{"compound": "gold", "method": "EAM (force field)", "B_0 [GPa]": 167, "measured": "bulk modulus 166 GPa (approximate)"}
{"compound": "Ba2HfPbO6", "space_group": "P4/mmm", "method": "PBEsol", "volume [A^3/atom]": 15.0}
{"compound": "Na7LiGe2O8", "space_group": "P-1", "method": "HSE06", "calculated E_g [eV]": 4.76}
{"compound": "CSi3", "space_group": "P3m1", "method": "r2SCAN", "electronic density of states near the Fermi level (within about 0.2 eV) [states/eV per atom]": 0.169, "mean Fermi velocity ⟨v_F⟩ [10⁵ m/s]": 4.904}
{"compound": "tetragonal rutile vanadium dioxide", "method": "PBE", "ρ_calc [g/cm^3]": 4.62, "ΔE vs. competing phases [meV/atom]": 27, "energy of cohesion [eV per atom]": 6.22, "density of states at the Fermi energy [per eV per atom]": 0.49, "measured": "density 4.65 g/cm³ (tetragonal, theoretical density); VO2 (monoclinic, P21/c): cohesive energy 5.9241 eV per atom (0 K)"}
{"compound": "CsInO2", "space_group": "R-3m", "method": "HSE06", "calculated direct band gap [eV]": 3.69}
{"compound": "ThFe3Co2", "space_group": "P6/mmm", "method": "PBE", "maximum local moment m_max [μB]": 2.43, "saturation magnetisation μ_0M_s [T]": 1.22, "magnitude of the spin polarization at the Fermi level [%]": 69, "E(lowest non-FM order) − E(FM) [meV per magnetic atom]": 32}
{"compound": "KLi3TiSe4", "space_group": "R3m", "system": "temperature: 600, doping: 21", "method": "scattering in proportion to the density of states in r2SCAN with spin-orbit coupling", "thermopower at 600 K for electron doping of 10²¹ cm⁻³ in the DOS scattering model [μV/K]": -179, "thermopower at 600 K for hole doping of 10²¹ cm⁻³ in the DOS scattering model [μV/K]": 145}
{"compound": "Li2TeO3", "space_group": "Cmc21", "method": "G0W0 from r2SCAN (with r2SCAN's spin-orbit coupling added)", "calculated G0W0+SOC direct band gap [eV]": 5.62, "lowest direct bandgap relative to the fundamental bandgap (one-shot GW with spin-orbit interaction) [eV]": 0.19}
{"compound": "Ca9Ge", "space_group": "I4/mmm", "method": "r2SCAN", "ρ_calc [g/cm^3]": 1.73, "energy of cohesion [eV per atom]": 2.39, "density of states at the Fermi energy [per eV per atom]": 0.61}
{"compound": "Pd2In3", "space_group": "P-3m1", "method": "r2SCAN", "magnetic moment [μB per atom]": 0.00}
{"compound": "PbCdTeO6", "space_group": "P312", "method": "r2SCAN", "magnetic moment [μB per atom]": 0.00}
{"compound": "cubic rubidium tantalate", "method": "r2SCAN+rVV10", "ρ_calc [g/cm^3]": 8.02, "energy of cohesion [eV per atom]": 6.44}
{"compound": "LiCo2FeO4", "space_group": "I-42m", "method": "r2SCAN+U", "ρ_calc [g/cm^3]": 4.45, "ΔE vs. competing phases [meV/atom]": 17}
{"compound": "Dy5ZrS8", "space_group": "Immm", "system": "wavelength: 555, thickness: 200", "method": "PBEsol, from the optical spectrum", "ħω_p (Drude) [eV]": 3.80}
{"compound": "KOs2O5(OH)", "space_group": "Cc", "method": "r2SCAN+rVV10", "maximum altermagnetic spin splitting [eV]": 0.40, "mean altermagnetic band splitting [eV]": 0.084, "E(lowest non-altermagnetic order) − E(lowest altermagnetic order) [meV per magnetic atom]": 112.4}
{"compound": "BiGaO3", "space_group": "Cm", "method": "r2SCAN", "static dielectric constant ε_0": 36.7}
{"compound": "Sc2Be15Al2", "space_group": "R-3m", "method": "PBE", "ρ_calc [g/cm^3]": 2.38, "ΔE vs. competing phases [meV/atom]": 70, "energy of cohesion [eV per atom]": 3.88, "density of states at the Fermi energy [per eV per atom]": 0.19}
{"compound": "Li3Ca3SbAs2", "space_group": "P-62m", "method": "r2SCAN", "magnetic moment [μB per atom]": 0.00}
{"compound": "Sr2HfTiO6", "space_group": "P4/mbm", "method": "r2SCAN", "ρ_calc [g/cm^3]": 6.47, "ΔE vs. competing phases [meV/atom]": 13, "energy of cohesion [eV per atom]": 6.71}
{"compound": "LiAuI4", "space_group": "P-1", "method": "r2SCAN+rVV10", "calculated E_g [eV]": 0.58}
{"compound": "LaCu2Si2", "space_group": "I4/mmm", "method": "PBEsol", "ρ_ph(300 K) in the ab plane [μΩ·cm]": 12.40, "phonon-limited resistivity along the c axis at 300 K [μΩ·cm]": 11.77, "electron-phonon coupling parameter": 0.267, "electron mean free path at 300 K [nm]": 13.30}
{"compound": "InHfS2", "space_group": "P6_3/mmc", "method": "r2SCAN", "remark": "the magnetic order is undecided", "maximum local moment m_max [μB]": 0.18, "saturation magnetisation μ_0M_s [T]": 0.00, "magnitude of the spin polarization at the Fermi level [%]": 0.0, "E(lowest non-FM order) − E(FM) [meV per magnetic atom]": -1}
{"compound": "Cr2VO7", "space_group": "P21", "method": "r2SCAN+U", "magnetic moment [μB per atom]": 0.00}
{"compound": "Cs2(N3)Br", "space_group": "P4/mmm", "method": "G0W0 from r2SCAN, before the exciton", "calculated G₀W₀ quasiparticle gap (excitonic effects neglected) [eV]": 6.80}
{"compound": "Be2ThB2O7", "space_group": "Pmn21", "method": "r2SCAN", "ε_∞": 3.83, "frequency of the softest optical mode at the Brillouin-zone center [cm^-1]": 63, "frequency of the highest optical mode at the Γ point (LO–TO splitting included) [cm^-1]": 1202, "average polar-mode frequency ⟨ω⟩ [cm^-1]": 116}
{"compound": "RuAl5", "space_group": "R-3c", "method": "PET-OMat-S (machine-learned potential)", "volume [A^3/atom]": 15.0}
{"compound": "PdPTe", "space_group": "Cm", "system": "-2% uniaxial strain along [100]", "method": "LDA", "lattice parameter along the a axis [Å]": 6.769, "b-axis length [Å]": 3.665, "c [Å]": 4.638, "ρ_calc [g/cm^3]": 7.662, "average nearest-neighbor distance [Å]": 2.456, "distance from tellurium to the closest atom in its first coordination shell [Å]": 2.626}
{"compound": "AgSr2YS4", "space_group": "Cmmm", "method": "r2SCAN", "volume [A^3/atom]": 24.9}
{"compound": "A15 Mo3Ga", "method": "BLYP", "volume [A^3/atom]": 16.0, "measured": "volume 15.05 Å³/atom (2 K, diffraction)"}
{"compound": "Al2CS", "space_group": "R3m", "system": "N substitutional on C, under -3.6% of biaxial strain in the (0001) plane (on the ordered crystal's own axes), 1 in 7", "method": "PET-OMat-S+D3(BJ) (machine-learned potential)", "energy of substitution [eV]": -2.51}
{"compound": "NaCl-type tin arsenide", "method": "PBE", "remark": "doubtful", "electronic density of states near the Fermi level (within about 0.4 eV) [states/eV per atom]": 0.379}